First-principles data

With r2SCAN, we obtain for the Zr-In compound ZrIn (P4/mmm) a shear modulus of 55 GPa and a Young's modulus of 140 GPa.
Calculations on Ca6Bi3As (P21/c) with r²SCAN+rVV10 yield a shear modulus of 14.9 GPa, a Young's modulus of 39.0 GPa, a Poisson ratio of 0.31, a density of 4.54 g/cm³, a hydrostatic bulk modulus of 32.6 GPa and a universal anisotropy index of 0.39.
Calculations on ZrPd4Au4 (I4/mmm) with r2SCAN yield a shear modulus of 54.1 GPa, a Young's modulus of 147 GPa, a Poisson ratio of 0.35, a density of 14.5 g/cm³, a hydrostatic bulk modulus of 166 GPa and a universal anisotropy index of 0.56.
With r2SCAN, we obtain for Yb₂RuH₆ (ytterbium ruthenium hydride) (Fm3̄m) a shear modulus of 45.4 GPa, a Young's modulus of 112 GPa, a Poisson ratio of 0.23, a density of 8.32 g/cm³, a hydrostatic bulk modulus of 69.9 GPa and a universal anisotropy index of 0.09. When it is measured, the density is 7.68 g/cm³ (H6RuSr2 type).
With r2SCAN, we obtain for the Y-Sc-Al compound YSc₄Al₂ (R3̄m) a shear modulus of 40.1 GPa, a Young's modulus of 99.9 GPa, a Poisson ratio of 0.25, a density of 3.36 g/cm³, a hydrostatic bulk modulus of 65.5 GPa and a universal anisotropy index of 1.7.
With r2SCAN, we obtain for Ta₃Mn₃C (tantalum manganese carbide) (I4₁md) a shear modulus of 135 GPa and a Young's modulus of 317 GPa.
With r2SCAN, we obtain for LaMoN3 (R3c) a shear modulus of 48.7 GPa, a Young's modulus of 132 GPa, a Poisson ratio of 0.35, a density of 7.00 g/cm³, a hydrostatic bulk modulus of 147 GPa and a universal anisotropy index of 4.7.
With r²SCAN+U+rVV10, we obtain for MgMn3Cl8 (R-3m) a shear modulus of 13.1 GPa, a Young's modulus of 33.3 GPa, a Poisson ratio of 0.27, a density of 2.88 g/cm³, a hydrostatic bulk modulus of 20.8 GPa and a universal anisotropy index of 2.9.
Calculations on TaMnSi (tantalum manganese silicide) (Amm2) with r2SCAN yield a shear modulus of 112 GPa, a Young's modulus of 275 GPa, a Poisson ratio of 0.23, a density of 10.4 g/cm³, a hydrostatic bulk modulus of 168 GPa and a universal anisotropy index of 1.1.
Calculations on MgInGaS₄ (magnesium indium gallium sulfide) (P4₁22) with r2SCAN yield a shear modulus of 38 GPa and a Young's modulus of 98 GPa.
With r2SCAN, we obtain for the Ca-Y-Mg compound Ca₅YMg₆ (Immm) a shear modulus of 17.9 GPa, a Young's modulus of 44.5 GPa, a Poisson ratio of 0.24, a density of 1.97 g/cm³, a hydrostatic bulk modulus of 29.1 GPa and a universal anisotropy index of 2.8.
With r2SCAN, we obtain for the Ba-Sc-Zn compound BaScZn₄ (P6/mmm) a shear modulus of 23.0 GPa, a Young's modulus of 60.5 GPa, a Poisson ratio of 0.31, a density of 5.51 g/cm³, a hydrostatic bulk modulus of 53.2 GPa and a universal anisotropy index of 4.6.
Calculations on BiCuSb₁₄Te₂₄ (Cm) with r²SCAN+rVV10 yield a shear modulus of 15 GPa and a Young's modulus of 39 GPa.
With r2SCAN, we obtain for the Sc-Ru-Ga compound ScRu₂Ga (P4/mmm) a shear modulus of 79.4 GPa, a Young's modulus of 208 GPa, a Poisson ratio of 0.31, a density of 8.92 g/cm³, a hydrostatic bulk modulus of 184 GPa and a universal anisotropy index of 0.06.
With r2SCAN, we obtain for the Y-Au-Ga-Al compound Y₂Au₄GaAl₃ (P4̄m2) a shear modulus of 37.4 GPa, a Young's modulus of 101 GPa, a Poisson ratio of 0.35, a density of 9.52 g/cm³, a hydrostatic bulk modulus of 112 GPa and a universal anisotropy index of 0.19.
Calculations on Mg5TeSe4 (I-4m2) with r²SCAN+rVV10 yield a shear modulus of 16.1 GPa, a Young's modulus of 43.4 GPa, a Poisson ratio of 0.35, a density of 3.43 g/cm³, a hydrostatic bulk modulus of 48.0 GPa and a universal anisotropy index of 1.2.
Calculations on Mn₂Cr₅SbO₁₂ (P3̄m1) with r2SCAN yield a shear modulus of 71 GPa and a Young's modulus of 188 GPa.
With r2SCAN, we obtain for the Hf-Zr-Nb-Sn compound HfZrNb₂Sn₂ (I4mm) a shear modulus of 44.2 GPa, a Young's modulus of 119 GPa, a Poisson ratio of 0.35, a density of 9.11 g/cm³, a hydrostatic bulk modulus of 132 GPa and a universal anisotropy index of 5.2.
With r²SCAN+U, we obtain for VO₂ (vanadium oxide) (Cc) a shear modulus of 57.7 GPa, a Young's modulus of 148 GPa, a Poisson ratio of 0.28, a density of 4.05 g/cm³, a hydrostatic bulk modulus of 108 GPa and a universal anisotropy index of 0.69. When VO2 (P21/c) is measured, the density is 4.65 g/cm³. When VO2 (monoclinic M1, P21/c) is measured, the bulk modulus is 194 GPa (single crystal, 300 K, single-crystal XRD equation of state).
Calculations on La₄GePSe₂ (P2/m) with r²SCAN+rVV10 yield a shear modulus of 41.5 GPa, a Young's modulus of 104 GPa, a Poisson ratio of 0.25, a density of 5.89 g/cm³, a hydrostatic bulk modulus of 70.6 GPa and a universal anisotropy index of 1.1.
Calculations on perovskite YRuO₃ with r2SCAN yield a shear modulus of 78.1 GPa, a Young's modulus of 208 GPa, a Poisson ratio of 0.33, a density of 6.91 g/cm³, a hydrostatic bulk modulus of 198 GPa and a universal anisotropy index of 0.56.
Calculations on Al3Ge (Pm-3m) with r2SCAN yield a shear modulus of 13.1 GPa, a Young's modulus of 37.3 GPa, a Poisson ratio of 0.42, a density of 3.86 g/cm³, a hydrostatic bulk modulus of 81.2 GPa and a universal anisotropy index of 4.2.
With r2SCAN, we obtain for Ti₄Os₅Ge (titanium osmium germanide) (P4/m) a shear modulus of 146 GPa and a Young's modulus of 372 GPa.
Calculations on MgIn₂Te₂Se₂ (C2) with r²SCAN+rVV10 yield a shear modulus of 15 GPa and a Young's modulus of 39 GPa.
With r2SCAN, we obtain for Ti₂S₃ (titanium sulfide) (C2/m) a shear modulus of 61.6 GPa, a Young's modulus of 149 GPa, a Poisson ratio of 0.21, a density of 3.65 g/cm³, a hydrostatic bulk modulus of 85.2 GPa and a universal anisotropy index of 0.25. In the lab, Ti2S3 (hexagonal) shows a density of 3.71 g/cm³ (theoretical density).
Calculations on KYGeS₄ (P2₁) with r²SCAN+rVV10 yield a shear modulus of 17.6 GPa, a Young's modulus of 44.1 GPa, a Poisson ratio of 0.25, a density of 3.14 g/cm³, a hydrostatic bulk modulus of 28.1 GPa and a universal anisotropy index of 1.1.
Calculations on the Ti-Nb compound TiNb (P2₁/m) with r2SCAN yield a shear modulus of 28.2 GPa, a Young's modulus of 78.8 GPa, a Poisson ratio of 0.40, a density of 6.65 g/cm³, a hydrostatic bulk modulus of 125 GPa and a universal anisotropy index of 0.26. In experiments on Ti0.5Nb0.5 (alloy, Im-3m), the Young's modulus is 85 GPa (polycrystal, annealed 800 °C and water quenched).
Calculations on CaLa₂InN (calcium lanthanum indium nitride) (P4/mmm) with r²SCAN+rVV10 yield a shear modulus of 46.3 GPa, a Young's modulus of 113 GPa, a Poisson ratio of 0.22, a density of 5.75 g/cm³, a hydrostatic bulk modulus of 67.0 GPa and a universal anisotropy index of 0.05.
Calculations on the Nb-Pt-Zn compound NbPt₂Zn (P4/mmm) with r2SCAN yield a shear modulus of 98.4 GPa, a Young's modulus of 256 GPa, a Poisson ratio of 0.30, a density of 15 g/cm³, a hydrostatic bulk modulus of 217 GPa and a universal anisotropy index of 0.50.
Calculations on PbBi2S4 (Pnma) with r²SCAN+rVV10 yield a shear modulus of 22 GPa and a Young's modulus of 55 GPa.
Calculations on Cr₃GeC (Cmcm) with r2SCAN yield a shear modulus of 94.4 GPa, a Young's modulus of 231 GPa, a Poisson ratio of 0.22, a density of 6.77 g/cm³, a hydrostatic bulk modulus of 139 GPa and a universal anisotropy index of 0.50.
With r2SCAN, we obtain for La₂Zn₄AlGe₃ (lanthanum zinc aluminum germanide) (P4̄m2) a shear modulus of 39.8 GPa, a Young's modulus of 102 GPa, a Poisson ratio of 0.29, a density of 6.61 g/cm³, a hydrostatic bulk modulus of 78.9 GPa and a universal anisotropy index of 0.41.